Computed values

When SrGeV2O8 (C2/m) is calculated with HSE06, the theoretical band gap is 4.6 eV.

When La2Mo3O12 (C2/c) is calculated with HSE06, the theoretical band gap is 5.1 eV. In the lab, it shows a band gap of 3.6 eV (crystalline La2Mo3O12 with isolated MoO4 tetrahedra, powder, diffuse reflectance).

When a (100)-oriented surface of Sr2Pt2Pd2P3 (I-4m2) (d_slab = 6.3 Å) is calculated with HSE06, the theoretical band gap is 0.0 eV.

We ran DD-RSH-CAM on Cs2ScInTe4 (C2) and found that its theoretical band gap is 3.3 eV.